Computed values

compound & space group & case & expt. & theory & remark & result \\
\hline
tetragonal Mg$_3$Pt$_{12}$Bi & P4/mmm, No. 123 & neutral V$_{Pt}$ center (site 5 of 5), 32-atom host supercell, chemical potentials taken from the elemental phases & - & r2SCAN+D3(BJ)+SOC & doubtful: it includes the strain energy of another functional's geometry & defect formation energy 0.91 eV \\
AgTi4(PO4)6 & P-1 & - & - & r2SCAN meta-GGA & - & valence band edge splitting ΔE$_v$ between spin channels 0.07 eV; spin splitting between the conduction band edges 2.87 eV \\
InGa2AlO6 & Pna21 & - & - & r2SCAN meta-GGA & - & density 5.87 g/cm3; signed distance to the hull of all other phases (positive above) 44 meV/atom; atomisation energy per atom 5.16 eV atom⁻¹ \\
Hf2TaPt9 & P4/mmm & - & - & r2SCAN meta-GGA & - & density of states at the Fermi energy 0.54 per eV per atom \\
trigonal Mg$_2$Al$_2$S$_5$ & P-3m1, No. 164 & Si$_{Al}$ center, optimal growth conditions for forming the defect & - & r2SCAN+rVV10 with HSE06 band edges & - & ΔH$_f$ (E$_F$ = E$_{VBM}$ + E$_g$/2) 1.24 eV \\
orthorhombic HfVIr & Imma, No. 74 & (211) surface & - & r2SCAN meta-GGA & - & vacuum work function 4.22 eV \\
Eu2(C2O4)(HPO3)2·4H2O & P-1 & - & - & r2SCAN meta-GGA & - & elastic tensor component C$_{45}$ -3.5 GPa; elastic tensor component C$_{46}$ 1.0 GPa; elastic tensor component C$_{56}$ 1.9 GPa \\
orthorhombic Li$_5$ScPd$_6$ & Cmmm, No. 65 & - & - & r2SCAN meta-GGA & - & mean Li Bader volume 3.0 Å^3; mean Sc Bader volume 10.0 Å^3; mean Pd Bader volume 23.5 Å^3 \\
orthorhombic Ba$_2$YAlTe$_5$ & Cmc2$_1$, No. 36 & - & - & HSE06 hybrid DFT & - & calculated minimum direct energy gap 1.75 eV; calculated electronic band gap E$_g$ with SOC included 1.45 eV; calculated E$_g$^dir (with SOC) 1.49 eV \\
tetragonal WIr$_5$Ga$_4$ & P4/mmm, No. 123 & - & - & r2SCAN meta-GGA & - & enthalpy of formation -0.40 eV atom⁻¹ \\
PtSbAs & P213 & (001) surface, 12.4 Å film & - & r2SCAN meta-GGA & - & average nearest-neighbour interatomic distance 2.525 Å; film thickness t from the outermost nuclear positions 10.86 Å; minimum distance between any two atoms 2.433 Å \\
orthorhombic Ti$_2$Ge$_3$Si & Pmma, No. 51 & - & - & r2SCAN meta-GGA & - & 3p-projected electron count per Si site in the occupied bands 2.7; normalized first moment of the occupied Si 3p projected density of states about E$_F$ -4.42 eV \\
tetragonal CdZnS$_2$ & P-4m2, No. 115 & S$_{Zn}$ center & - & r2SCAN with HSE06 band edges & - & ε(−1/−2) − E$_v$ 1.83 eV; E$_c$ − ε(−1/−2) 0.71 eV \\
In2O3 & Ia-3 & C migration by the interstitial mechanism, bixbyite, charge +4 & - & HSE06 hybrid DFT & - & E$_{mig}$ for 3D diffusion 1.80 eV \\
6H-silicon carbide & P6$_3$mc, No. 186 & P$_{Si}$ center, growth environment in which the defect forms most readily, lattice site 2b (1/3, 2/3, 0.83) & - & r2SCAN with HSE06 band edges & further charges may be stable & defect formation energy at the valence band maximum (q = +1) -1.42 eV; defect formation energy at the valence band maximum (q = 0) 1.42 eV \\
ThCr2Si2-type SrCo2P2 & I4/mmm & - & - & r2SCAN meta-GGA & - & cobalt site moment 0.57 Bohr magnetons \\
hexagonal Rh$_2$Ge & P-62m, No. 189 & using the Pd$_2$Ge cell parameters & - & DFT (PBEsol) & - & average DOS within approximately ±0.2 eV of the Fermi level 1.165 states/eV per atom \\
orthorhombic B$_2$NP & Pmn2$_1$, No. 31 & at a pressure of 12 GPa & - & r2SCAN meta-GGA & - & softest optical mode frequency at q = 0 (negative if unstable) 229.5 cm⁻¹ \\
D019 MoIr$_3$ & - & - & volume = 14.29 Å³/atom (diffraction) & r2SCAN meta-GGA & - & volume per atom 14.4 Å³/atom \\
monoclinic SrSnGeO$_5$ & C2/c, No. 15 & - & - & r2SCAN meta-GGA & - & root mean square displacement (RMSD) of Ge along the crystallographic a axis at 298 K 0.064 Å; rms displacement u$_{rms}$ of Ge along [010] at T = 298 K 0.062 Å; rms vibrational amplitude of germanium in the c direction at 298 K 0.070 Å; root mean square displacement (RMSD) of O along the crystallographic a axis at 298 K 0.091 Å; rms displacement u$_{rms}$ of O along [010] at T = 298 K 0.082 Å; rms vibrational amplitude of oxygen in the c direction at 298 K 0.092 Å \\
monoclinic HfO2 & P21/c & N on O's site & - & HSE06 hybrid DFT & N_O(+5) may not be converged & total magnetisation (charge state +5) 0 Bohr magnetons \\
Ag3IrBr2F6 & C2/m & - & - & r2SCAN meta-GGA & - & Neel temperature 34 K; mean-field transition temperature T$_{MF}$ 50 K; T$_{CW}$ -59 K; magnon band width 15 meV; speed of the fastest magnons 15 km s⁻¹; velocity of the slowest spin waves 4.0 km s⁻¹ \\
trigonal Rb$_3$LiCr$_2$Br$_9$ & P-3m1, No. 164 & - & - & r2SCAN+U+rVV10 & - & hull distance 35 meV/atom; density 4.22 g/cm3 \\
tetragonal AgCuZnSiSe$_4$ & I-4, No. 82 & ε$_{biax}$ = +1% in the (100) plane & - & r2SCAN meta-GGA & - & strain energy 0.981 meV/atom; average in-plane stress (tensile positive) 0.686 GPa \\
trigonal Hf$_5$Mo$_4$ & P-3m1, No. 164 & - & - & DFT-LDA & - & calculated VBM–CBM gap 0.00 eV \\
tetragonal CoNi & P4/nmm, No. 129 & - & - & r2SCAN with spin–orbit coupling & - & orbital magnetic moment of cobalt with spins along c 0.072 Bohr magnetons; orbital magnetic moment of nickel with spins along c 0.045 Bohr magnetons; orbital magnetic moment of cobalt with spins along the a axis 0.072 Bohr magnetons; orbital magnetic moment of nickel with spins along the a axis 0.044 Bohr magnetons \\
monoclinic Ba$_2$YPuO$_6$ & C2/m, No. 12 & - & - & r2SCAN meta-GGA & - & hull distance 0.0 meV/atom; atomisation energy per atom 6.22 eV atom⁻¹; density 7.18 g/cm3; spin-orbit-corrected formation energy per atom -3.411 eV atom⁻¹ \\
FeSi-type chromium monosilicide & - & - & - & vdW-DF3-opt2 & - & magnetic moment 0.00 μB/atom \\
tetragonal PbPaNS$_2$ & P4/nmm, No. 129 & - & - & HSE06 hybrid DFT & - & calculated VBM–CBM gap 1.21 eV \\
tetragonal Y$_2$Ni$_3$CuSn$_4$ & P-4m2, No. 115 & - & - & r2SCAN meta-GGA & - & Y 4d partial density of states at the Fermi level per eV per Y atom 0.59; Ni 3d partial density of states at the Fermi level per eV per Ni atom 0.42; Cu 3d partial density of states at the Fermi level per eV per Cu atom 0.093; Sn 5s partial density of states at the Fermi level per eV per Sn atom 0.030; Sn 5p partial density of states at the Fermi level per eV per Sn atom 0.28 \\
hexagonal YRh$_3$Si$_2$ & P6/mmm, No. 191 & - & - & r2SCAN meta-GGA & - & frequency-pressure slope of the highest phonon mode 4.1 cm-1/GPa; −∂ln ν/∂ln V for the topmost phonon mode 1.82; lowest mode gamma of vibrations at 50 cm-1 or higher 0.0; bulk modulus 189 GPa \\
cubic Pd$_6$AuSb & Fm-3m, No. 225 & - & - & r2SCAN meta-GGA & - & magnetic moment 0.00 μB/atom \\